First-principles data

Mg7Al22O40 [Cm] by a hybrid's calculation of manganese's light (HSE06 ΔSCF on r2SCAN+U's structure, scaled to measurement) → Mn²⁺ photoluminescence (PL) energy 2.334 eV
orthorhombic Mg2 O3 Zn1 [Cmc2₁] by a hybrid's calculation of manganese's light (HSE06 ΔSCF on r2SCAN+U's structure, scaled to measurement) → Mn²⁺ photoluminescence (PL) energy 2.316 eV